Simulation summary

| Formula | Space group | System | measured | Functional | Remark | Result |
|---|---|---|---|---|---|---|
| WTeO6 | Imma | - | - | G0W0 from HSE06 | - | lowest direct QP gap from one-shot GW starting from HSE06 4.93 eV; difference between the lowest direct and fundamental band gaps (E_dir − Eg) from G₀W₀ on top of HSE06 0.37 eV |
| Ni-Cu-Zn compound Ni5Cu6Zn | Cmmm | - | - | r2SCAN | - | zz component of the Zn electric-field-gradient tensor in its principal axis system -0.29 ×10²¹ V/m²; zinc electric field gradient (EFG) asymmetry parameter 0.11; magnitude of the Zn quadrupole coupling constant 0.864 MHz; highest Zn NQR frequency 0.259 MHz |
| C14H4N4O2S2 | P21/c | - | - | r²SCAN+rVV10 | - | average Bader volume per C atom 9.0 Å^3; average Bader volume per H atom 5.9 Å^3; average Bader volume per O atom 17.9 Å^3; average Bader volume per N atom 15.2 Å^3; average Bader volume per S atom 18.4 Å^3 |
| Ta-Ru-Rh compound Ta5Ru6Rh | Immm | - | - | r2SCAN | - | ε2^inter(3 eV) 32; ε2^inter(5 eV) 16 |
| potassium manganese sulfide KMnS2 | C2/c | - | - | r2SCAN | - | electron band mass 1.40 m_0 |
| CsCl-type TiFe | - | - | - | r²SCAN+D4 | - | magnetic moment 0.0 μB/atom |
| Fr2ZnSe2 | Ibam | - | - | r²SCAN+rVV10 | - | electron mass parallel to the c-axis 0.20 m_0; electron effective mass along a 0.22 m_0; b-axis electron effective mass 0.23 m_0 |
| sodium plutonium oxide Na2Pu2O7 | C2/m | - | - | r²SCAN+U | - | formation enthalpy -2.6 eV per atom |
| strontium palladium gallium silicide SrPdGaSi2 | I-4m2 | - | - | r2SCAN | - | calculated band gap 0.0 eV |
| Cd4SeS3 | Pmn21 | - | - | r²SCAN+rVV10 and r²SCAN | - | electron polaron coupling constant α 0.500; stabilisation energy of the electron polaron 17 meV; electron polaron effective mass 0.15 m_0; Fröhlich polaron coupling constant for holes 1.26; polaronic binding energy of a hole 43 meV; hole-polaron mass m_pol 1.3 m_0 |
| RbY(SeO3)Cl2 | P-1 | (001) surface plane, Rb termination above Cl, Cl, Se, O and O | - | r2SCAN | - | Δz of surface Rb (positive away from the slab center) -0.25 Å |
| Sr3La(CN2)2F5 | Cm | - | - | r2SCAN | - | ΔE_hull 0.0 meV/atom; crystal binding energy relative to isolated atoms 5.80 eV per atom; crystallographic density Dx 4.44 g cm⁻³ |
| V-Co-Rh compound V6CoRh | Pm-3 | - | - | r2SCAN | - | plasma energy ħω_p 3.10 eV; √⟨v_F²⟩ 2.99 ×10⁵ m/s; figure of merit ρ0λ 16.4 ×10⁻¹⁶ Ω m² |
| P-6m2 TaN(10-10) on Fm-3m SrTe(100) | - | - | - | r²SCAN+rVV10 with HSE06 band edges | this method failed a lab check: a barrier's change between two metals on one substrate | Schottky barrier height for electrons 1.97 eV; Schottky barrier height for holes 0.230 eV |
| Cr-Mn-Zn compound CrMn2Zn | P4/mmm | - | - | r2SCAN | - | ε2^inter(0.5 eV) 28; ε2^inter(0.75 eV) 22; ε2^inter(1 eV) 28; ε2^inter(1.25 eV) 23; ε2^inter(1.5 eV) 21; ε2^inter(2 eV) 14 |
| magnesium gold gallium selenide Mg2AuGaSe4 | I-42m | pressure: 6 GPa | - | r2SCAN | without LO-TO splitting | highest optical phonon frequency at Γ 333 1/cm |
| Sn7Ge24TcTe32 | R3m | - | - | r²SCAN+rVV10 | the magnetic order is undecided | magnetic moment 0.0 μB/atom |
| Bi(HSeO3)(SeO3) | Cc | CB electrons | - | r²SCAN + spin-orbit coupling | - | thermoelectric power at 300 K and a carrier density of 1e+18 cm⁻³ -623 μV/K; thermoelectric power at 300 K and a carrier density of 1e+19 cm⁻³ -425 μV/K; thermoelectric power at 300 K and a carrier density of 1e+20 cm⁻³ -228 μV/K; thermoelectric power at 300 K and a carrier density of 1e+21 cm⁻³ -52 μV/K |
| SmOBr | P4/nmm | T = 300 K | - | r²SCAN+rVV10 | - | median phonon group velocity (heat-carrying modes, κ_max direction) 2.1 km/s; median lifetime of the phonons responsible for heat conduction along the easiest heat-flow direction 7.8 ps |
| La-Sc-Co compound La2ScCo9 | R-3m | - | - | r2SCAN | - | atomic volume 15 Å^3/atom |
| SrLaMnFeO6 | R3 | - | - | r²SCAN+U | - | crystallographic density Dx 6.21 g cm⁻³; energy relative to competing phases -18 meV/atom |
| CuSiAsS | R3m | CB electrons | - | r²SCAN + spin-orbit coupling | The undoped crystal's own electrons and holes change the coefficient by 10 μV/K or more up to 10¹⁹ per cm³ at 600 K and up to 10¹⁹ at 900 K, and the second set's often at heavier doping and lower temperature too. Those values hang on the gap, and on giving electrons and holes the same relaxation time. r2SCAN usually makes a gap too narrow. HSE06 gives these bands a gap of 0.99 eV | peak thermoelectric power factor per relaxation time at 300 K for a thermopower magnitude of 100 μV/K or more 13 ×10¹⁰ W/(m K² s); peak thermoelectric power factor per relaxation time at 600 K for a thermopower magnitude of 100 μV/K or more 53 ×10¹⁰ W/(m K² s) |
| PbTe | P63/mmc | - | PbTe (Fm-3m): volume = 33.73 Å³/atom (diffraction) | LDA | - | atomic volume 33 Å^3/atom |
| Ca2ErUO6 | R3 | - | - | r²SCAN+U | 4f levels left out | ΔE_hull 1 meV/atom; crystallographic density Dx 6.66 g cm⁻³; net magnetic moment excluding 4f moments 1 μB per formula unit |
| Y-Ni-Al compound Y6Ni13Al4 | Im-3m | - | - | r2SCAN | - | average Bader volume per Y atom 14.5 Å^3; average Bader volume per Ni atom 17.6 Å^3; average Bader volume per Al atom 10.0 Å^3 |
| La2Rh4AuSn3 | P-4m2 | - | - | r2SCAN | - | ε2^inter(0.5 eV) 76; ε2^inter(0.75 eV) 45; ε2^inter(1 eV) 36; ε2^inter(1.25 eV) 27; ε2^inter(1.5 eV) 20; ε2^inter(2 eV) 17 |
| Sr3P4 | Fdd2 | - | - | r²SCAN+rVV10 | - | compression modulus 48 GPa |
| CaC2O4 | C2/m | - | - | r2SCAN | - | average Bader volume per Ca atom 12.1 Å^3; average Bader volume per C atom 5.3 Å^3; average Bader volume per O atom 16.9 Å^3 |
| HNiSe2 | Pmn21 | - | - | PBEsol+DMFT | - | maximum dynamically screened moment of a d shell in the paramagnetic state 0.076 μB; maximum instantaneous local moment of a d shell 1.018 μB; quasiparticle mass enhancement factor m*/mb 1.165 |
| KTl3V2Cl9 | C2/m | - | - | r²SCAN+U+rVV10 shifted to the HSE06 gap | - | refractive index in the long-wavelength limit 2.95; electronic part of the relative permittivity (εel) 8.69; index of refraction at 589 nm 2.01; birefringence Δn at long wavelengths 2.279; 589 nm birefringence 0.147; threshold energy for direct absorption of 1 per micrometer 0.38 eV |
| TiNbSi4 | F222 | -2.4% uniaxial strain along [010] | - | r2SCAN | - | first-shell Nb bond distance (max.) 2.753 Å; mean transverse strain ε_trans 0.207 % |
| Ni3InAs | Pmmn | - | - | r2SCAN | - | formation enthalpy -0.2 eV per atom |